DFT results

[r²SCAN] Zr5TiIn4 (space group P4/mmm): unscreened free-carrier plasma energy ħω_p = 3.97 eV, minimum Drude plasma frequency over polarization directions = 2.28 eV, lowest volume plasmon energy Ep = 14.56 eV, solar absorptivity of the opaque material = 45 %, T_vis of a 10 nm film = 24 %, spectral extent of optical hyperbolicity = 0.00 eV
[PET-OMat-S (machine-learned potential)] orthorhombic perovskite SrZrO3 (space group #62): volume = 14.2 Å³ per atom; vs experiment: volume = 13.79 Å³/atom (diffraction)
[r2SCAN+U] rhombohedral LiPm2FeO6 (space group #148): average QTAIM atomic volume of Li = 2.6 Å³, average QTAIM atomic volume of Pm = 15.1 Å³, average QTAIM atomic volume of Fe = 5.9 Å³, average QTAIM atomic volume of O = 11.6 Å³
[r²SCAN] orthorhombic TaNb2Ru5 (space group #55): Ta 5d orbital occupancy per atom = 3.7, normalized first moment of the occupied Ta 5d projected density of states about EF = -3.37 eV, Nb 4d orbital occupancy per atom = 4.0, normalized first moment of the occupied Nb 4d projected density of states about EF = -3.19 eV, Ru 4d orbital occupancy per atom = 7.3, normalized first moment of the occupied Ru 4d projected density of states about EF = -2.89 eV
[r2SCAN+U] orthorhombic RbV(HPO3)2 (space group #36), at 300 K: median velocity of phonons carrying heat along the worst-conducting direction = 2.0 km/s, median relaxation time τ of the heat carriers in the most thermally resistive direction = 8.1 ps
[r²SCAN] tetragonal LaVO4 (space group #88): elastic shear modulus = 47.9 GPa, Young's modulus = 129 GPa, Poisson's coefficient ν = 0.34, theoretical density = 5.22 g/cm3, B = 135 GPa, universal anisotropy index A^U = 0.61; vs experiment: LaVO4 (P21/c): bulk modulus = 99 GPa (equation of state)
[r²SCAN] trigonal ordered Ta0.5Nb0.5Mn2 (space group #164): closest Mn–Mn contact distance = 2.42 Å, first-neighbor distance r(Ta–Mn) = 2.89 Å, first-neighbor distance r(Nb–Mn) = 2.90 Å
[r²SCAN] monoclinic CaYAgSe3 (space group #11), at 300 K: median heat-carrier MFP = 18 nm, κ-weighted median phonon speed = 2.0 km/s, τ_median of heat-conducting phonons = 8.8 ps
[r2SCAN+rVV10] monoclinic Y6BiSb5 (space group #12): abs. cross section per particle volume (small sphere in water, 400–700 nm) = 12 μm²/μm³, abs. cross section per particle volume (small sphere in water, 700–1350 nm) = 4.4 μm²/μm³
[MACE-MPA-0 (machine-learned potential)] hexagonal CuZn2Al6 (space group #189): min. optical phonon freq. at Γ (imag. as negative) = 68.83 cm^-1
[r2SCAN+D3(BJ)] Zr2S3Se (space group Fmm2), at 12 GPa: calculated energy band gap = 0.00 eV
[r²SCAN] tetragonal Y3Pd2Al (space group #123) (remark: metallic, and in good metals electrons carry most of the heat): K/G = 2.52, longitudinal wave velocity = 4.47 km/s, shear sound velocity = 2.28 km/s, Debye velocity = 2.55 km/s, Debye temperature TD = 270 K, theoretical minimum κL = 0.63 W/m-K
[r2SCAN+rVV10] melt-quenched amorphous (HfO2)0.73(SrO)0.15(SiO2)0.12 (remark: a learned potential made the glass): density (d) = 7.854 g/cm3, Young's modulus = 124.650 GPa, mean cation coordination number = 6.180, mean bond distance = 2.157 Å, energy of formation = -3.598 eV/atom
[r²SCAN] orthorhombic Y4MgCu3 (space group #47): E_form = -0.15 eV/atom
[OFR2] monoclinic Hf3CdHg2Ga6 (space group #12): DOS near EF (about ±0.4 eV) = 0.330 states/eV per atom
[r²SCAN] tetragonal ScMnCo2C (space group #123): total magnetic moment per atom = 0.00 Bohr magnetons per atom